Computed values

r²SCAN predicts that GaRh$_2$SrGe (P4/nmm) has a V$_{zz}$ at the Sr nucleus of 0.94 ×10²¹ V/m², an EFG asymmetry parameter η at the Sr site of 0.00, a Sr quadrupolar coupling magnitude of 6.96 MHz, a highest ν$_{NQR}$(Sr) of 1.16 MHz, a V$_{zz}$ at the Ga nucleus of -0.98 ×10²¹ V/m² and an EFG asymmetry parameter η at the Ga site of 0.00.
GGA-PBEsol gives Ge$_3$Te (P4/mmm) a polarization-averaged intraband plasma energy of 7.981 eV, an ab-plane unscreened plasma frequency of 7.654 eV, a Drude plasma energy ħω_p along the c axis of 8.597 eV, a ρ$_{0λ}$ averaged over transport directions of 10.07 10⁻¹⁶ Ω m², a ρ$_{0λ}$ within the basal plane of 10.76 10⁻¹⁶ Ω m² and a bulk resistivity × MFP, c direction of 8.925 10⁻¹⁶ Ω m².
TPSS predicts that Al3BN2P2 (P-4m2) (+0.8% biaxial strain in the (001) plane) has a calculated direct gap E$_g$,dir of 0.624 eV.
r²SCAN gives ZrTaNi2 (Amm2) an absorption cross section per particle volume (C$_{abs}$/V) for a small sphere immersed in water, 400 to 700 nm of 12 μm²/μm³ and an absorption cross section per particle volume (C$_{abs}$/V) for a small sphere immersed in water, 700 to 1350 nm of 4.8 μm²/μm³.
HSE gives NpCsI$_6$ (R$\bar{3}$m) a calculated VBM–CBM gap of 0.00 eV.
r²SCAN predicts that L12 Rh$_3$V has a reflectivity for light of wavelength 450 nm of 76 %, a reflectivity for light of wavelength 550 nm of 79 %, a reflectivity for light of wavelength 633 nm of 74 % and a reflectivity for light of wavelength 650 nm of 72 %.
r2SCAN+U predicts that PaCrLi$_4$O$_6$ (C2) has a d$_{NN}$(Li–O) of 1.99 Å, a d$_{NN}$(Cr–O) of 2.00 Å and a d$_{NN}$(Pa–O) of 2.14 Å.
r2SCAN+U predicts that Cs$_2$VOF$_4$·H$_2$O (C2/c) has an electron effective mass m* of 9.80 m₀.
r2SCAN+U predicts that SrCr$_3$P$_4$O$_{14}$ (P2$_1$/c) has an energy above the ground-state hull of 42 meV atom⁻¹ and a density of 3.60 g/cm^3.
HSE gives V$_\text{Al}$–Hf$_\text{Al}$ in rhombohedral LAO (R$\bar{3}$c) (remark: a level of Hf_Al–v_Al may be missing) a spin magnetic moment in the -2 charge state of 0 μB.
r2SCAN+rVV10 predicts that Mg$_3$LaSb$_3$ (R$\bar{3}$) has a formation energy from the elements of -0.79 eV/atom.
LDA gives HgF2 (Fm-3m) a V/N of 13.5 A^3/atom. Experimentally, it has a volume of 14.17 Å³/atom (diffraction).